First-principles data

| formula | symmetry | case | functional | average volume per atom [Å³/atom] | experiment |
|---|---|---|---|---|---|
| Tl$_3$YbCl$_6$ | P2$_1$/c | - | r2SCAN+rVV10 | 29.9 | - |
| NaGaO$_2$ | I$\bar{4}$2d | - | LDA | 12.4 | NaGaO2 (Pna21): volume 13.12 Å³/atom (diffraction) |
| TaW | C2/m | - | r²SCAN | 16.8 | - |
| Pd$_3$Cd | R$\bar{3}$m | - | GGA-PBEsol | 15.4 | - |
| orthorhombic GeS | Pnma | - | vdW-DF3-opt2 | 20.7 | volume 20.54 Å³/atom (diffraction) |
| NaCl-type BaO | - | - | r²SCAN | 21.3 | - |
| HgCdCl$_2$ | R$\bar{3}$m | - | r2SCAN+rVV10 | 30.9 | - |
| Cu2InAlO4 | P2/m | -1% biaxial strain in the (100) plane | SevenNet-l3i5 (machine-learned potential) | 12.0 | - |